formula & space group & case & observed & theory & result \\
\hline
CsRb2CrH6 & Fm-3m & - & - & DFT (r2SCAN) & energy above hull (E$_{hull}$) 35 meV atom⁻¹; E$_{coh}$ 2.22 eV atom⁻¹; mass density 3.24 g/cm³ \\
AlCTa$_3$ & Cmcm & - & - & DFT (r2SCAN) & mass density 13.08 g/cm³; E$_{hull}$ (compound itself excluded from the hull) 34 meV atom⁻¹; E$_{coh}$ 7.53 eV atom⁻¹; DOS at E$_F$ 0.34 per eV per atom \\
O$_7$Pd$_2$Y$_2$ & Fd-3m & - & - & r2SCAN shifted to the HSE06 gap & threshold energy for direct absorption of 10 per micrometer 3.37 eV; α$_{direct}$ at λ = 589 nm 0.00 per μm; ideal solar conversion efficiency of a 0.5 micron thick PV cell without phonon-assisted absorption 3.0 % \\
Hf$_2$SeTe$_3$ & Pm & 2D form, layer number N = 1 & - & DFT (LDA) & density of states N(E) averaged over approximately E$_F$ ± 0.2 eV 0.194 states/eV per atom \\
Pd$_2$Si$_2$Sr & I4/mmm & - & - & DFT (PBEsol) & mean atomic volume 18.1 Å3/atom \\
Rb2CeMnO4 & P2/m & - & - & r2SCAN+U & second-order elastic constant C$_{11}$ 136 GPa; second-order elastic constant C$_{12}$ 70.8 GPa; second-order elastic constant C$_{13}$ 38.4 GPa; second-order elastic constant C$_{22}$ 148 GPa; second-order elastic constant C$_{23}$ 41.8 GPa; second-order elastic constant C$_{33}$ 154 GPa \\
CCr$_2$PrSi$_2$ & P4/mmm & - & - & DFT (r2SCAN) & mass density 5.89 g/cm³ \\
HoCo5P3 & Pnma & - & - & DFT (r2SCAN) & mean atomic volume 11.9 Å3/atom \\
Al$_4$N$_3$P & P3m1 & - & - & DFT (PBEsol) & lowest ω$_{opt}$(Γ) (< 0 if imaginary) 98.78 1/cm \\
C$_{21}$H$_{18}$O$_7$ & P1 & - & - & r2SCAN+rVV10 & ratio of bulk modulus to shear modulus 2.25; compressional wave velocity 3.60 km/s; transverse speed of sound 1.90 km/s; average elastic wave velocity v$_m$ 2.13 km/s; Debye characteristic temperature 304 K; theoretical minimum κ$_L$ 0.95 W/(m·K) \\
Ce2PdIn8 & P4/mmm & at 1 GPa & - & DFT (PBEsol) & net magnetization 0.10 μB per atom \\
Ca2PdF6 & Cmce & - & - & r2SCAN shifted to the HSE06 gap & threshold energy for direct absorption of 1 per micrometer 4.29 eV; computed onset–gap separation (E$_{onset}$ − E$_{gap}$) 0.51 eV; threshold energy for direct absorption of 10 per micrometer 7.08 eV; α$_{direct}$ at λ = 589 nm 0.00 per μm; ideal solar conversion efficiency of a 0.5 micron thick PV cell without phonon-assisted absorption 0.1 % \\
LaVO4 & P21/c & - & band gap = 3.5 eV (monoclinic monazite, powder) & r2SCANh & computed energy gap 4.91 eV \\
Ag$_3$In$_2$La$_4$ & C2/m & - & - & DFT (r2SCAN) & electronic DOS at the Fermi energy 0.61 per eV per atom \\
AlCoFe$_{15}$Lu$_{10}$Mo$_3$ & R3m & - & - & DFT (r2SCAN) & maximum local moment m$_{max}$ 2.58 μB; saturation magnetic polarisation J$_s$ 0.18 T; magnitude of the spin polarization at the Fermi level 8 %; energy of the lowest non-ferromagnetic order relative to the ferromagnetic state -83 meV per magnetic atom \\
M'-lutetium tantalate & P2/c & -2.4% equibiaxial strain in (100) & unstrained LuTaO4 (M'-type fergusonite, P2/a, P2/c): static permittivity = 16.2 (ceramic, 300 K, infrared reflectivity fit) & DFT (r2SCAN) & static k value 16.9 \\